With Eliashberg theory (on r2SCAN's linear response, with PBEsol's spin-orbit correction), we obtain for trigonal iridium ditelluride (IrTe2) in P-3m1, no. 164 (spin-orbit: if heavy) an isotropic Eliashberg Tc (r2SCAN, SOC-corrected where applicable) of 4.4 K, an anisotropic Migdal–Eliashberg critical temperature Tc (r²SCAN, SOC-corrected where applicable) of 4.5 K, an electron-phonon coupling strength from r²SCAN with any correction for spin-orbit interaction of 0.83, an ω_log (r2SCAN, with any SOC correction) of 10.0 meV, a Sommerfeld coefficient γ (r2SCAN, SOC-corrected where applicable) of 8.25 mJ/(mol K²) and an intrinsic London penetration depth from r²SCAN, with any correction for spin-orbit coupling of 63 nm. Experiment gives IrTe2 (C2/m) a Sommerfeld coefficient of 1.8 mJ/(mol K²) (at low temperatures, from the heat capacity, on a polycrystal). Calculations on rock-salt thorium monocarbide (spin-orbit: if heavy) with Eliashberg theory (on r2SCAN's linear response, with PBEsol's spin-orbit correction) yield an isotropic Eliashberg Tc (r2SCAN, SOC-corrected where applicable) of 14.4 K, an anisotropic Migdal–Eliashberg critical temperature Tc (r²SCAN, SOC-corrected where applicable) of 16.8 K, an electron-phonon coupling constant λ of 1.02, an ω_log of 20.7 meV, a Sommerfeld coefficient γ (r2SCAN, SOC-corrected where applicable) of 5.36 mJ/(mol K²) and an intrinsic London penetration depth from r²SCAN, with any correction for spin-orbit coupling of 89 nm. Experimentally, it has a Sommerfeld coefficient of 2.92 mJ/(mol K²). With Eliashberg theory (on r2SCAN's linear response, with PBEsol's spin-orbit correction), we obtain for Pb in Fm-3m (spin-orbit: if heavy) an isotropic Eliashberg Tc (r2SCAN, SOC-corrected where applicable) of 8.6 K, an anisotropic Migdal–Eliashberg critical temperature Tc (r²SCAN, SOC-corrected where applicable) of 8.8 K, an electron-phonon coupling constant λ of 2.41, an ω_log of 4.15 meV, a Sommerfeld coefficient γ (r2SCAN, SOC-corrected where applicable) of 4.22 mJ/(mol K²) and an intrinsic London penetration depth from r²SCAN, with any correction for spin-orbit coupling of 42 nm. Experimentally, it has an electron–phonon coupling constant of 1.6 and a Sommerfeld coefficient of 2.98 mJ/(mol K²) (calorimetry).